How well do first-principles methods describe hcp Cd?

### Young's modulus
| source | value | notes |
|---|---|---|
| experiment | 49.9 GPa | polycrystal, 291 K, cast, static or longitudinal vibrations |
| experiment | 55 GPa | 298 K |
| experiment | 62.6 GPa | hcp |
| DFT-PBE | 18.32 GPa | calculated |
| DFT (LDA) | 71.8 GPa | calculated |
| optB86b-vdW | 48.6 GPa | calculated |
| MS2 | 73.8 GPa | calculated |
| OFR2 | 62.8 GPa | calculated |
| SevenNet-l3i5 (machine-learned potential) | 13.1 GPa | calculated |
| HSE06+D3 | 90 GPa | calculated |
| B3LYP | 35.9 GPa | calculated |
| DFT-HSE06 | 65.6 GPa | calculated |
| rVV10 | 21.8 GPa | calculated |
| PET-OMat-S (machine-learned potential) | 22.68 GPa | calculated |
| PBE0 | 81.5 GPa | calculated |
| SevenNet-0 (machine-learned potential) | 10.48 GPa | calculated |
| DFT-r2SCAN | 59.8 GPa | calculated |

### C11
| source | value | notes |
|---|---|---|
| experiment | 115.8 GPa | single crystal, 298 K |
| experiment | 114.5 GPa | hexagonal, single crystal, 300 K |
| experiment | 114.4 GPa | hcp, 293 K |
| experiment | 110 GPa | - |
| PBE0 | 125 GPa | calculated |
| DFT-PBEsol | 126.1 GPa | calculated |
| r2SCAN+D4 | 134 GPa | calculated |
| DFT-HSE06 | 110 GPa | calculated |
| OFR2 | 133 GPa | calculated |
| DFT-r2SCAN | 127 GPa | calculated |
| revPBE+D3 | 109 GPa | calculated |
| DFT-PBE | 63.69 GPa | calculated |
| HSEsol | 133 GPa | calculated |
| r2SCAN+rVV10 | 136 GPa | calculated |
| SCAN | 136 GPa | calculated |
| rev-vdW-DF2 | 93 GPa | calculated |
| r2SCANh | 128 GPa | calculated |
| RPBE | 54.8 GPa | calculated |

### Resistivity at 300 K
| source | value | notes |
|---|---|---|
| experiment | 6.83 μΩ cm | hcp, 293 K |
| experiment | 6.8 μΩ cm | polycrystal, 273 K, handbook value |
| experiment | 7.6 μΩ cm | 293 K |
| DFT-PBEsol | 7.796 μΩ cm | calculated |
| DFT-r2SCAN | 11.38 μΩ cm | calculated |

### Cohesive energy
| source | value | notes |
|---|---|---|
| experiment | 1.16 eV per atom | hcp, 0 K |
| experiment | 27 kcal/mol, or 1.17 eV per atom | 298 K |
| DFT-r2SCAN | 1.07 eV/atom | calculated |
| r2SCAN+rVV10 | 1.33 eV/atom | calculated |

### Longitudinal speed of sound
| source | value | notes |
|---|---|---|
| experiment | 2.8 km/s | - |
| experiment | 2.78 km/s | bulk (plate) velocity |
| vdW-DF3-opt2 | 2.97 km/s | calculated |
| DFT-r2SCAN | 3.05 km/s | calculated |
| OFR2 | 3.12 km/s | calculated |
| PBE+D3 | 3.03 km/s | calculated |
| DFT-PBEsol | 3.06 km/s | calculated |
| DFT-PBE | 2.656 km/s | calculated |
| r2SCAN+rVV10 | 3.21 km/s | calculated |
| MS2 | 3.3 km/s | calculated |
| revTPSS | 3.33 km/s | calculated |
| revPBE | 2.47 km/s | calculated |
| rev-vdW-DF2 | 2.86 km/s | calculated |
| vdW-DF-cx | 3.17 km/s | calculated |
| DFT (LDA) | 3.34 km/s | calculated |
| CHGNet 0.3.0 (machine-learned potential) | 2.325 km/s | calculated |

### C44
| source | value | notes |
|---|---|---|
| experiment | 18.5 GPa | hexagonal, single crystal, 293 K, ultrasonic |
| experiment | 20.4 GPa | single crystal, 298 K |
| experiment | 19.6 GPa | - |
| experiment | 20.1 GPa | hcp, 293 K |
| optB88-vdW | 8.5 GPa | calculated |
| PET-OMat-S (machine-learned potential) | 7.92 GPa | calculated |
| DFT-r2SCAN | 15.9 GPa | calculated |
| DFT-PBE | 4.41 GPa | calculated |
| optB86b-vdW | 14.1 GPa | calculated |
| DFT (LDA) | 22.1 GPa | calculated |
| r2SCAN+D3(BJ) | 16.04 GPa | calculated |
| AM05 | 19 GPa | calculated |
| RPBE | 7.7 GPa | calculated |
| DFT-HSE06 | 22.3 GPa | calculated |
| DFT-PBEsol | 12.07 GPa | calculated |
| PBE0 | 30.5 GPa | calculated |
| CHGNet 0.3.0 (machine-learned potential) | 2.95 GPa | calculated |
| SevenNet-l3i5 (machine-learned potential) | 1.95 GPa | calculated |

### Debye temperature
| source | value | notes |
|---|---|---|
| experiment | 209 K | compiled low-temperature limit |
| experiment | 164 K | calorimetric, from heat capacity at moderate temperatures |
| experiment | 160 K | calorimetric, from specific heat at higher temperatures |
| DFT-PBEsol | 184.1 K | calculated |
| DFT (LDA) | 205 K | calculated |
| rev-vdW-DF2 | 163 K | calculated |
| r2SCAN+rVV10 | 200 K | calculated |
| OFR2 | 190 K | calculated |
| HSE06+D3 | 239 K | calculated |
| CHGNet 0.3.0 (machine-learned potential) | 85.27 K | calculated |
| RPBE | 121 K | calculated |
| DFT-r2SCAN | 187 K | calculated |
| PBE0 | 232 K | calculated |
| LAK | 144 K | calculated |
| HSEsol | 224 K | calculated |
| DFT-HSE06 | 206 K | calculated |
| AM05 | 199 K | calculated |

### Bulk modulus
| source | value | notes |
|---|---|---|
| experiment | 46.7 GPa | 300 K |
| experiment | 46 GPa | - |
| experiment | 47 GPa | - |
| experiment | 44.8 GPa | isothermal, piston-cylinder compression |
| r2SCAN+rVV10 | 54.7 GPa | calculated |
| B3LYP | 32 GPa | calculated |
| MACE-MPA-0 (machine-learned potential) | 33.68 GPa | calculated |
| DFT-PBEsol | 57.11 GPa | calculated |
| DFT (LDA) | 68.2 GPa | calculated |
| SCAN, Reuss's bound, as under hydrostatic pressure | 42.9 GPa | calculated |
| DFT-HSE06 | 48.6 GPa | calculated |
| optB88-vdW, Reuss's bound, as under hydrostatic pressure | 38.7 GPa | calculated |
| revPBE+D3 | 57.8 GPa | calculated |
| RPBE, Reuss's bound, as under hydrostatic pressure | 28.4 GPa | calculated |
| PBE0 | 51.9 GPa | calculated |
| MS2 | 59.3 GPa | calculated |
| DFT-PBE | 41.5 GPa | calculated |
| DFT-r2SCAN | 47.6 GPa | calculated |

### Shear modulus
| source | value | notes |
|---|---|---|
| experiment | 24.132 GPa | cast |
| HSEsol | 31 GPa | calculated |
| r2SCAN+D4 | 25.1 GPa | calculated |
| AM05 | 26 GPa | calculated |
| DFT-HSE06 | 25.7 GPa | calculated |
| r2SCANh | 29 GPa | calculated |
| DFT-r2SCAN | 23.1 GPa | calculated |
| revPBE+D3(BJ) | 23.8 GPa | calculated |
| DFT-PBE | 6.36 GPa | calculated |
| B3LYP | 13.7 GPa | calculated |
| PBE0 | 32.9 GPa | calculated |
| revPBE | 10.1 GPa | calculated |
| DFT (LDA) | 27.1 GPa | calculated |
| rVV10 | 7.75 GPa | calculated |
| DFT-PBEsol | 20.18 GPa | calculated |

### C33
| source | value | notes |
|---|---|---|
| experiment | 51.4 GPa | hcp, single crystal |
| experiment | 51 GPa | hcp, single crystal |
| experiment | 50.85 GPa | single crystal, 300 K |
| PBE+D3 | 55.3 GPa | calculated |
| SevenNet-0 (machine-learned potential) | 41.78 GPa | calculated |
| revPBE | 33.3 GPa | calculated |
| r2SCANh | 49.2 GPa | calculated |
| DFT-PBE | 40.4 GPa | calculated |
| DFT-PBEsol | 49.24 GPa | calculated |
| PBE0 | 54.1 GPa | calculated |
| rev-vdW-DF2 | 47.7 GPa | calculated |
| RPBE | 29.8 GPa | calculated |
| DFT (LDA) | 64.7 GPa | calculated |
| DFT-HSE06 | 49.6 GPa | calculated |
| OFR2 | 45 GPa | calculated |
| DFT-r2SCAN | 38.3 GPa | calculated |
| revPBE+D3(BJ) | 58.44 GPa | calculated |